Simulation summary

1. AuScSnTe3 (P21/m): HSE06 computed least direct gap 0.84 eV, computed band gap with spin-orbit coupling 0.54 eV, computed least direct gap with spin-orbit coupling 0.74 eV
2. Na3Tl3CoF8 (R-3m): r2SCAN+U computed least direct gap 2.05 eV, computed band gap with spin-orbit coupling 1.85 eV
3. KBiSe2 (R-3m), geometry optimized at the r²SCAN+rVV10 level: r2SCAN0 computed least direct gap 2.91 eV; vs measured: KBiSe2 (alloy, Fm-3m): band gap 0.84 eV (diffuse reflectance)
4. akatoreite (Mn9Al2Si8O24(OH)8): HSE06 computed least direct gap 4.38 eV
5. AgZnGaS3 (Cm): GW (G0W0 from r2SCAN) computed least direct gap 2.15 eV, quasiparticle weight at valence top 0.77, quasiparticle weight at conduction bottom 0.81, computed band gap with spin-orbit coupling 2.10 eV, computed least direct gap with spin-orbit coupling 2.14 eV
6. Na2Ho2SnGe3Te8 (Pm): HSE06 (remark: 4f levels left out) computed least direct gap 0.98 eV, computed band gap with spin-orbit coupling 0.90 eV
7. C4H5AgN4S2 (P-1): HSE06 computed least direct gap 4.14 eV, computed band gap with spin-orbit coupling 4.12 eV
8. Tl2CoCl2F2 (C2/m): HSE06 computed least direct gap 4.36 eV, computed band gap with spin-orbit coupling 4.19 eV